Calculated properties

Compound	Symmetry	System	Theory	Atomic volume [Å³ per atom]	experiment
TiNbC2	#141	-	PET-OMAD-S (machine-learned potential)	10	-
MnFeP2S6	C2	-	rev-vdW-DF2	19	-
HCl	#129	-	r2SCAN+D4	20	HCl (Cmc21): volume = 19.77 Å³/atom (diffraction)
Heusler Rh2CuSn	#225	-	GGA-PBE	15	volume = 14.51 Å³/atom (diffraction)
AuGa2	Fm-3m	-	WC	19	volume = 18.57 Å³/atom (diffraction)
Cs3LuAs2	#72	-	r²SCAN	42	-
Ti4As5	#164	-	r²SCAN	18	-
zinc-blende BeS	F-43m	+0.8% uniaxial strain along [111]	LDA	14	-
YSeH	#187	+2.4% uniaxial strain along [11-20]	MACE-MPA-0+D3(BJ) (machine-learned potential)	17	-
double perovskite LiPr2IrO6	-	-	GGA-PBE	13	volume = 12.08 Å³/atom (diffraction)
Ba5Pd2Pb	I4/mcm	-	r²SCAN	38	-
ordered Cs0.75Na0.25Sn	#63	-	r²SCAN	48	-
Sr2Pt	Pnma	-	r²SCAN	31	-
ZrPd5	Cmmm	-	r²SCAN	16	-
CaAlSiH	P3m1	-	GGA-PBEsol	17	-
La3Co	#164	-	r2SCAN+rVV10	31	-
Ni3Al2Si4	P-3m1	-	r²SCAN	13	-
CaSn2Sb2	P-3m1	-	TPSS	32	-
Na2NiO2	Immm	no spin	r2SCAN+rVV10	11	Na2NiO2 (Cmc21): volume = 11.84 Å³/atom (diffraction)
PbFeO(BO3)	#62	-	r2SCAN+U	13	volume = 12.43 Å³/atom (diffraction)
Ru2GeTi	#123	-	r²SCAN	14	-
PbS	P42/mmc	-	r²SCAN	32	PbS (Fm-3m): volume = 25.91 Å³/atom (150 K, diffraction)
wurtzite ZnO	#186	+3.6% biaxial strain in the (0001) plane	Tersoff (force field)	12	unstrained ZnO (P63mc): volume = 11.90 Å³/atom (298 K, diffraction)
Ti2NbRe	#225	-	r²SCAN	16	-
RbN3	#123	-1.5% biaxial strain in the (100) plane	PET-MAD-S 1.6 (machine-learned potential)	19	-
BaCuInS3	#63	-	r²SCAN	22	-
(PCl4)(TeCl5)	#85	-	r2SCAN+D4	29	(PCl4)(TeCl5) (Ima2): volume = 28.65 Å³/atom (diffraction)
Th2PtSi3	#44	-	r²SCAN	21	-
zinc-blende SiC	-	at 20 GPa	PET-MAD-S 1.6+D3(BJ) (machine-learned potential)	9	SiC (F-43m) at ambient pressure: volume = 10.35 Å³/atom (diffraction)
LiEuAs	#62	-	r²SCAN	22	-
KZnAs	P-6m2	-	r²SCAN	26	KZnAs (P63/mmc): volume = 26.43 Å³/atom (diffraction)
CaIrH3	#221	-	r²SCAN	10	-